Calculated properties

We ran HSE06+SOC on In0.4375Ga0.5625As/In0.0625Al0.375Ga0.5625As (substrate: In0.375Al0.625As(001)) and found that its conduction band discontinuity ΔE_c (positive if higher in In0.0625Al0.375Ga0.5625As) is 0.541 eV, its valence band discontinuity ΔE_v (positive if higher in In0.4375Ga0.5625As) is 0.114 eV, its calculated E_g(In0.4375Ga0.5625As) is 0.719 eV and its calculated E_g(In0.0625Al0.375Ga0.5625As) is 1.37 eV.

We ran r2SCAN on the 119Sn Mössbauer parameters of SrIrSn [C2/m] and found that its isomer shift at Sn nuclei (CaSnO3 or SnO2 standard) is 1.86 mm/s, its quadrupolar splitting for Sn is -1.81 mm/s, its electric field gradient (EFG) V_zz at tin nuclei is 20.5 ×10²¹ V/m² and its asymmetry parameter η of the Sn EFG tensor is 0.65.

We ran HSE06 on a (10-11) film of Ti2Ta (about 9 Å thick, with Zr for the outermost Ti) and found that its near-Fermi-level density of states (DOS, window half-width ≈ 0.2 eV) is 1.072 states/eV per atom.

When Ac5Os2O12 [C2/m] is calculated with r2SCAN, the unsigned on-site spin magnetic moment (Os, w/ SOC) is 0.65 μ_B.

We ran r2SCAN on Rh5PtIn6 [Cmmm] and found that its calculated band-gap energy is 0.0 eV.

When B2 TiPt [Pm-3m] is calculated with r2SCAN, the reflectance trough wavelength is 550 nm and the reflectance at the local minimum of the reflection spectrum is 29 %.

We ran PET-OMat-S (machine-learned potential) on BaCaLa [P4/nmm] and found that its atomic volume is 47 A^3/atom.

We ran r2SCAN on monoclinic lanthanum vanadate and found that its hole Fröhlich parameter α_h is 5.32, its polaron binding energy E_p (holes) is 299 meV and its average ħω_LO is 52 meV.

We ran r2SCAN on LaYPdSe3 [P21/m] and found that its electric field gradient (EFG) V_zz at lanthanum nuclei is 6.31 ×10²¹ V/m², its asymmetry parameter η of the La EFG tensor is 0.94, its absolute value of the nuclear quadrupole coupling constant of lanthanum is 31.4 MHz, its highest nuclear quadrupole resonance frequency of lanthanum is 6.09 MHz, its electric field gradient (EFG) V_zz at yttrium nuclei is -1.97 ×10²¹ V/m² and its asymmetry parameter η of the Y EFG tensor is 0.65.

We ran r2SCAN on P as a dilute alloying solute in orthorhombic platinum silicide [Pnma] (remark: it replaces Si; with a chemical potential of -0.44 eV for the replaced atom) and found that its solution enthalpy referenced to the pure solute element is 0.68 eV.

As measured, VO2 (monoclinic M1, P21/c) has a bulk modulus of 194 GPa (single crystal, 300 K, single-crystal XRD equation of state). We ran r²SCAN+U on VO2 [P4/ncc] and found that its pressure coefficient dω/dp of the highest optical phonon is -0.8 cm-1/GPa, its −∂ln ν/∂ln V for the topmost phonon mode is -0.14, its lowest mode Grüneisen parameter γ_i, excluding modes below 50 cm-1 is -2.3 and its incompressibility is 157 GPa.

We ran r2SCAN on Tb2FeCoC2 [P42/mcm] and found that its formation enthalpy is -0.3 eV/atom.

When C6H10Cl2CuN14 [P21/c] is calculated with r²SCAN+rVV10 shifted to the HSE06 gap, the static refractive index n(0) is 1.74, the electronic part of the relative permittivity (ε_el) is 3.04, the real part of the complex refractive index at 589 nm is 1.78, the Δn(λ → ∞) is 0.255, the Δn at 589 nm is 0.260 and the Abbe number is 23.

We ran r²SCAN+SOC on LaP2 (lanthanum diphosphide) [Cc] (remark: The undoped crystal's own electrons and holes change the coefficient by 10 μV/K or more up to 10¹⁸ per cm³ at 600 K and up to 10¹⁹ at 900 K, and the second set's often at heavier doping and lower temperature too. Those values, of which some even have their sign reversed, hang on the gap, and on giving electrons and holes the same relaxation time. r2SCAN usually makes a gap too narrow. HSE06 gives these bands a gap of 1.02 eV) and found that its intrinsic Seebeck coefficient at 600 K is -371 uV/K and its intrinsic Seebeck coefficient at 900 K is -360 uV/K.

When PdAsS [P213] is calculated with PBEsol+DMFT at 600 K with a fixed double counting, the DMFT magnetic-ion character of the band-edge states (lesser of the two edge values, 0 if there is no gap or a broad band defines it) is 0.00 %.

When PbVO2(SeO3)F [Pbca] is calculated with r2SCAN, the distance between the nearest vanadium and oxygen atoms is 1.62 Å, the distance between the nearest selenium and oxygen atoms is 1.67 Å, the distance between the nearest vanadium and fluorine atoms is 2.01 Å and the distance between the nearest lead and oxygen atoms is 2.48 Å.